First-principles data

With WC, we obtain for monoclinic Pd<sub>5</sub>Ge [C2/m, no. 12] a calculated band gap of 0.0 eV.
With HSE06, we obtain for monoclinic LiBe<sub>2</sub>BO<sub>4</sub> [Pc, no. 7] a calculated band gap of 9.3 eV.
With r²SCAN, we obtain for rhombohedral Th<sub>3</sub>AsN<sub>3</sub> [R-3, no. 148] a calculated band gap of 0.6 eV.
With HSE06, we obtain for monoclinic Tl<sub>3</sub>Pr<sub>2</sub>TmTe<sub>6</sub> [C2/m, no. 12] (remark: 4f levels left out) a calculated band gap of 0.9 eV.
Calculations on stannite-type Cu<sub>2</sub>CdSnSe<sub>4</sub> (uniaxial strain ε = +4.5% along [001]) with BLYP+D3 yield a calculated band gap of 0.0 eV. When unstrained Cu2CdSnSe4 (I-42m) is measured, the band gap is 0.96 eV.
With SOGGA, we obtain for rhombohedral Ba<sub>2</sub>N(10-11) [R-3m, no. 166] (13.4 Å thick film) a calculated band gap of 0.0 eV. As measured, bulk Ba2N (R-3m) has a band gap of 0 eV (metallic, no gap).
Calculations on cubic AlP with HSEsol yield a calculated band gap of 2.2 eV. Experiment gives it a band gap of 2.45 eV (300 K).
With HSE06, we obtain for CaNiF4 [I4/mcm] a calculated band gap of 5.2 eV.
Calculations on hexagonal ordered Hf<sub>0.75</sub>Zr<sub>0.25</sub>N [P6<sub>3</sub>/mmc, no. 194] with HSE06 yield a calculated band gap of 0.0 eV.
Calculations on rhombohedral Pd<sub>3</sub>RhTe<sub>6</sub> [R3, no. 146] with r²SCAN yield a calculated band gap of 0.0 eV.
With HSE06, we obtain for orthorhombic Bi<sub>2</sub>OSe<sub>2</sub> [Ibam, no. 72] a calculated band gap of 1.7 eV.
Calculations on rhombohedral CsNO<sub>3</sub> [R3m, no. 160] with HSE06 yield a calculated band gap of 5.3 eV.
Calculations on monoclinic Al<sub>2</sub>Se<sub>3</sub> [Cc, no. 9] with DD-RSH-CAM with spin-orbit coupling yield a calculated band gap of 3.5 eV. When it is measured, the band gap is 3.1 eV.
Calculations on BaSn2Sb2 [R-3m] with HSE06 (remark: without spin-orbit coupling) yield a calculated band gap of 0.1 eV.
Calculations on rhombohedral Sn<sub>2</sub>O<sub>3</sub> [R-3, no. 148] (+1.2% (0001) biaxial strain) with HSE06 yield a calculated band gap of 3.2 eV.
Calculations on orthorhombic CrAu<sub>5</sub> [Cmmm, no. 65] with HSE06 yield a calculated band gap of 0.0 eV.
Calculations on triclinic In(SeO<sub>3</sub>)(OH) [P-1, no. 2] with HSE06 yield a calculated band gap of 5.2 eV.
Calculations on hexagonal perovskite Ba<sub>8</sub>CoNb<sub>6</sub>O<sub>24</sub> with HSE06 yield a calculated band gap of 3.3 eV.
With HSEsol, we obtain for Hf3Ti3Ru4Ir2 [P4/mmm] a calculated band gap of 0.0 eV.
Calculations on quadruple perovskite CeCu₃Mn₄O₁₂ with HSE06 yield a calculated band gap of 0.0 eV.
With HSE06, we obtain for tetragonal LiCrF<sub>4</sub> [I4<sub>1</sub>md, no. 109] a calculated band gap of 5.2 eV.
With HSE06, we obtain for orthorhombic K<sub>3</sub>PaO<sub>4</sub> [Cmmm, no. 65] a calculated band gap of 4.8 eV.
With HISS+SOC, we obtain for trigonal Hf<sub>2</sub>ZrSeTe<sub>5</sub> [P3m1, no. 156] (pressure: 4 GPa) a calculated band gap of 0.0 eV.
Calculations on orthorhombic CN [Pnnm, no. 58] (+2.4% (010) biaxial strain) with mBJ (remark: doubtful: the cell may not be fully relaxed) yield a calculated band gap of 4.7 eV.
With HSE06, we obtain for y-Y<sub>2</sub>Si<sub>2</sub>O<sub>7</sub> a calculated band gap of 7.1 eV.
With HSE06, we obtain for CuScSnS3 [P21/m] a calculated band gap of 1.6 eV.
Calculations on orthorhombic Ag₂ThF₆ (silver thorium fluoride) [Immm] with r²SCAN yield a calculated band gap of 2.7 eV.
Calculations on orthorhombic AgTaP<sub>2</sub>O<sub>6</sub>(P<sub>2</sub>O<sub>7</sub>) [P2<sub>1</sub>2<sub>1</sub>2<sub>1</sub>, no. 19] with HSE06 yield a calculated band gap of 3.7 eV.
With PBEsol, we obtain for Ag2SiTe3 [Cc] a calculated band gap of 0.2 eV.
With HSE06, we obtain for Y3Si6N11 [P4bm] a calculated band gap of 4.3 eV.
Calculations on monoclinic Rb<sub>3</sub>AlS<sub>3</sub> [C2/m, no. 12] with HSE06 yield a calculated band gap of 3.8 eV.
With r2SCAN+rVV10+SOC, we obtain for monoclinic NaSbS<sub>2</sub>(001) [C2/c, no. 15] (14.2 Å thick film) a calculated band gap of 1.0 eV. When NaSbS2 (C2/c) is measured, the optical gap is 1.73 eV (at room temperature, by diffuse reflectance, on a powder).